DFT results

We ran DFT-r2SCAN on GeSi2O6 (C2/c) and found that its mean Bader charge (Ge) is 2.59 e, its mean Bader charge (Si) is 3.36 e and its mean Bader charge (O) is -1.55 e.
We ran DFT-r2SCAN on F$_{5}$GaMg (C2/c) and found that its density is 3.80 g/cm³, its energy above competing phases is 66 meV/atom and its cohesive energy is 4.51 eV/atom.
When ilmenite-type NiO$_{3}$Ti is calculated with DFT-PBEsol (remark: not the ground state; without LO-TO splitting), the top optical phonon is 659 cm⁻¹. When it is measured, the highest zone-centre phonon is 705 cm⁻¹ (powder, Raman spectroscopy).
We ran r²SCAN+rVV10 with HSE06 band edges on Pm-3n Nb3Ge(100) on I-42d MgSiAs2(001) (remark: this method failed a lab check: a barrier's change between two metals on one substrate) and found that its electron barrier is 0.55 eV and its hole barrier is 1.20 eV.
We ran r²SCAN+rVV10 and HSE06 on PS$_{4}$V (C2/m) (remark: has imaginary modes) and found that its electronic permittivity is 6.22, its refractive index is 2.49, its birefringence is 0.732, its reflectance below the gap is 0.183, its electronic polarisability is 18.7 Å³ per formula unit and its highest polar longitudinal frequency is 606 cm-1.
When Co$_{6}$ScTi$_{5}$ (Immm) is calculated with DFT-r2SCAN, the energy of formation is -0.39 eV per atom.
We ran DFT-r2SCAN on AgHg2AlS4 (I-42m) and found that its energy above hull is 22 meV/atom, its cohesive energy is 2.96 eV/atom, its density is 5.86 g/cm³ and its formation energy with spin-orbit coupling is -0.561 eV/atom.
When Rh2CuIn (P4/mmm) is calculated with DFT-r2SCAN, the electrons per atom (filled shells, In 5p) is 2.1 and the band centre from the Fermi level (filled shells, In 5p) is -3.78 eV.
When Ni$_{3}$OPt (Pm$\bar{3}$m) is calculated with DFT-r2SCAN, the shear modulus is 73.9 GPa, the Young's modulus is 193 GPa, the Poisson ratio is 0.31, the density is 11.4 g/cm³, the hydrostatic bulk modulus is 168 GPa and the universal anisotropy index is 0.15.
When BaF$_{5}$Ni (P2$_{1}$2$_{1}$2$_{1}$) (at 300 K) is calculated with r²SCAN+U, the cubic forces at classical thermal displacements percent of harmonic is 19, the four phonon percent of heat carrying phonons scattering is 8 and the tunnelling percent of conductivity is 18.
When Si$_{16.5}$Al$_{11.9}$Y$_{10.6}$B$_{3.4}$O$_{29.4}$N$_{28.2}$ glass is calculated with r²SCAN with HSE06's shift (remark: a learned potential made the glass), the calculated Tauc gap is 4.594 eV and the refractive index at 633 nm is 1.924.
When Cl$_{2}$Mo$_{2}$O$_{5}$ (Cmc2$_{1}$) is calculated with an independent-particle absorption spectrum (r²SCAN, shifted to HSE06's gap), the calculated height of the onset of absorption above the band gap is 0.20 eV, the birefringence at 589 nm is 0.420 and the refractive index at 589 nm is 2.33.
We ran r²SCAN+rVV10 with HSE06 band edges on P42/mnm MgF2(101) on P21212 As2SO6(001) and found that its valence offset (film less substrate) is -2.18 eV and its conduction offset (film less substrate) is 1.73 eV.
We ran r²SCAN+rVV10 on the (010) face of Bi$_{2}$Ca$_{3}$O (Pbam) and found that its surface energy is 0.64 J/m².
When Ni$_{12}$Sb$_{3}$Si (P4/mmm) is calculated with DFT-r2SCAN, the states at Fermi level with spin-orbit coupling is 0.77 per eV per atom.
We ran DFT-r2SCAN on a Rh$_{2}$Si contact to AlP(110) and found that its interface energy is 0.69 J/m².
When LaLuO$_{8}$V$_{2}$ (I$\bar{4}$m2) is calculated with r²SCAN+rVV10 (remark: doubtful), the hole mass (harmonic mean over directions) is 1.625 m_e.
We ran DFT-r2SCAN on a $\mathrm{V_{O}}^{×}$ center in Ga$_{5}$Gd$_{3}$O$_{12}$ (Ia$\bar{3}$d) (O-rich) and found that its unrelaxed formation energy is 5.56 eV and its change of net moment is 0.0 μB.
When a $\mathrm{Ir_{Be}}$ center in zinc-blende BeS (F$\bar{4}$3m) (1 in 27) is calculated with MGGAC, the net spin moment of the cell is 3 μB and the largest spin moment on one atom is 1.760 μB.
We ran DFT-r2SCAN on BaCuRh$_{2}$ (R3m) and found that its states at the Fermi level per eV per atom of its element (Ba 5d) is 0.13, its states at the Fermi level per eV per atom of its element (Rh 4d) is 1.35 and its states at the Fermi level per eV per atom of its element (Cu 3d) is 0.21.
When Al$_{2}$CuLa (Cmcm) is calculated with DFT-r2SCAN, the interband ε2 (0.5 eV) is 47, the interband ε2 (0.75 eV) is 32, the interband ε2 (1 eV) is 21, the interband ε2 (1.25 eV) is 18, the interband ε2 (1.5 eV) is 18 and the interband ε2 (2 eV) is 16.
We ran rev-vdW-DF2 on Fe$_{2}$Ni$_{5}$V (I4/mmm) (remark: doubtful) and found that its net moment is 0.75 μB per atom.
When IrNaO$_{6}$Y$_{2}$ (P2$_{1}$/c) is calculated with DFT-r2SCAN, the net moment is 0.00 μB per atom.
We ran DFT-r2SCAN on C$_{3}$NZr$_{4}$ (Pm$\bar{3}$m) and found that its phonon energy below which half of the resistivity at 77 K lies is 21 meV.
When AlZn$_{2}$Zr$_{3}$ (Cmmm) is calculated with DFT-r2SCAN, the unscreened plasma energy of free electrons is 3.18 eV, the least unscreened plasma energy over polarisations is 2.43 eV, the lowest plasmon is 15.62 eV, the sunlight absorbed by an opaque piece is 44 %, the daylight through a 10 nm film is 19 % and the width of hyperbolic range is 0.00 eV.
When Ca2LaPt (Cmcm) is calculated with DFT-r2SCAN, the electrons per atom (filled shells, La 5d) is 2.5, the band centre from the Fermi level (filled shells, La 5d) is -1.62 eV, the electrons per atom (filled shells, La 4f) is 0.1, the band centre from the Fermi level (filled shells, La 4f) is -2.46 eV, the electrons per atom (filled shells, Pt 5d) is 9.2 and the band centre from the Fermi level (filled shells, Pt 5d) is -3.49 eV.
We ran r²SCAN+rVV10 on cubic TiC(100) on tetragonal Hf$_{2}$Si(001) and found that its work of separation is 3.40 J/m², its shortest distance across is 2.31 Å and its contact potential is 0.237 eV.
We ran DFT-HSE06 on a $\mathrm{Ba_{i}}$ center in Ba$_{2}$Sn (Pnma) and found that its transition level above valence band (+2/+1) is 0.34 eV, its transition level below conduction band (+2/+1) is 0.02 eV, its transition level above valence band (+1/0) is 0.36 eV and its transition level below conduction band (+1/0) is 0.00 eV.
When CaInSiH (P3m1) is calculated with DFT-PBEsol (remark: doubtful: the gap is so narrow that the bands may be inverted), the hole mass (harmonic mean over directions) is 0.354 m_e.
We ran SevenNet-0 (machine-learned potential) on zinc-blende BP (F$\bar{4}$3m) (+1.5% shear strain between [110] and [001]) (remark: without LO-TO splitting) and found that its top optical phonon is 579 cm⁻¹. As measured, unstrained BP (zinc blende, F-43m) has a highest zone-centre phonon of 794 cm⁻¹ (300 K, Raman scattering).
When Mg6SeS2Te3 (P31m) (+0.5% biaxial strain in the (0001) plane) is calculated with DFT-HSE06, the strain normal to the (0001) plane is -0.436 %.
We ran DFT-r2SCAN on Au$_{4}$LaMgSn$_{2}$ (R$\bar{3}$m) and found that its calculated band gap with spin-orbit coupling is 0.00 eV.